Simulation summary

monoclinic SiTe2F5 (C2/m, No. 12) / rVV10 / volume 17.4 Å³/atom
cubic MgTe (F-43m, No. 216) / DFT (PBEsol) / volume 33.4 Å³/atom; vs experimental value: MgTe (P63mc): volume = 32.42 Å³/atom (diffraction)